Task: estimate the PBEsol result for Ge substituting for B in Li3BS3 in Pnma (1 in 4).
Answer: substitution energy 1.2 eV

Task: estimate the Boltzmann equation in r2SCAN result for SrCa2Bi2 in P-3m1 (temperature: 300).
Answer: mean κ_lat at T = 300 K obtained by solving the phonon Boltzmann equation with r2SCAN force constants 2.28 W/m·K

Q: What does r2SCAN+U give for BaFe₄O₇ in Pm?
A: The volume per atom is 14 A^3/atom.
Experimentally, BaFe4O7 (P63/m) has a volume of 13.27 Å³/atom (diffraction).

Task: estimate the r²SCAN result for TaNb in Pm-3m (on the lattice of TaMo).
Answer: intrinsic resistivity at 300 K 12 μΩ cm
In the lab, unstrained Nb0.5Ta0.5 (alloy, Im-3m) shows a resistivity of 16.66 μΩ cm (300 K, drawn wire).

Task: estimate the PBEsol result for Al₄Ir₂NiRu in Cmmm.
Answer: density of states within about 0.2 eV of the Fermi energy 0.302 states/eV per atom

Q: What does PBE give for GaH₅Na₂ in C2/m?
A: The volume per atom is 15 A^3/atom.

Task: estimate the PBEsol result for CsCl-type InRh.
Answer: bulk modulus B0 175 GPa

Task: estimate the r2SCAN+U result for Ag₂F₆NiPd in R3̄.
Answer: calculated smallest direct band-gap energy Eg,dir 2.13 eV

Task: estimate the SevenNet-0 (machine-learned potential) result for HfN₃Zr₂ in P3̄m1.
Answer: min. optical phonon freq. at Γ (imag. as negative) 96.30 cm⁻¹

Q: What does r²SCAN give for beta-lithium aluminide in Fd3̄m (at 10 gigapascals)?
A: The λ is 0.179 and the electron mean free path (EMFP) at 300 K is 19.06 nm.

Task: estimate the r2SCAN+rVV10 result for GeLaRu in P4/nmm.
Answer: density 7.93 g/cc, decomposition energy ΔEd (compound minus competing phases) -19 meV/atom, cohesive energy (E_coh) 5.74 eV atom⁻¹ and DOS at the Fermi level 0.79 per eV per atom

Q: What does HSE06 give for LiNbO₃ (lithium niobate) in I4/m?
A: The calculated smallest direct band-gap energy Eg,dir is 5.78 eV.
As measured, LiNbO3 (R3c) has a smallest direct gap of 4.0 eV (single crystal, 298 K, direct transition).

Task: estimate the r²SCAN result for B₈CaO₆ in R3̄m.
Answer: calculated Eg 2.5 eV

Q: What does r²SCAN give for IrPa in Cmcm?
A: The E_f is -1.0 eV atom⁻¹.

Task: estimate the PBE+D3(BJ) result for a sheet of Pt3Se4Te2 (remark: doubtful).
Answer: density of states within about 0.2 eV of the Fermi energy 0.242 states/eV per atom

Task: estimate the r²SCAN result for CaCu3Ga2Ru2O12 in C2/m.
Answer: density 6.35 g/cc, decomposition energy ΔEd (compound minus competing phases) 7 meV/atom and cohesive energy (E_coh) 4.80 eV atom⁻¹